First-principles data

compound & space group & system & functional & computed VBM–CBM gap [eV] & measured \\
\hline
PbSb2O6 (lead metaantimonate) & P-31m, no. 162 & - & DD-r²SCANH with spin-orbit coupling & 4.20 & optical gap 3.54 eV (taking the edge as indirect, at an unstated temperature, by diffuse reflectance, on a powder) \\
Ba3Al3Si2GeH3 & R3, no. 146 & - & r²SCAN+D3(BJ) & 0.93 & - \\
Na3AcO3 & Pm-3m, no. 221 & - & HSE06 & 1.72 & - \\
HfSiC2 & P3m1 & at 4 GPa & HSE06@PBE & 1.92 & - \\
Cu2WO4 & P2/c, no. 13 & - & r²SCAN+rVV10 & 1.44 & Cu2WO4 (P1): band gap 1.97 eV (powder, diffuse reflectance) \\
GaAlN2 & P3m1, no. 156 & +2% (11-20) biaxial strain, out-of-plane dimension fixed & HSE06@PBE & 3.75 & - \\
MgOs2Si2 & I4/mmm & - & r²SCAN & 0.00 & - \\
zinc-blende GaAs & F-43m & at 6 GPa & GW (G0W0 from LDA) & 1.64 & GaAs (zincblende, F-43m) at ambient pressure: band gap 1.4 eV \\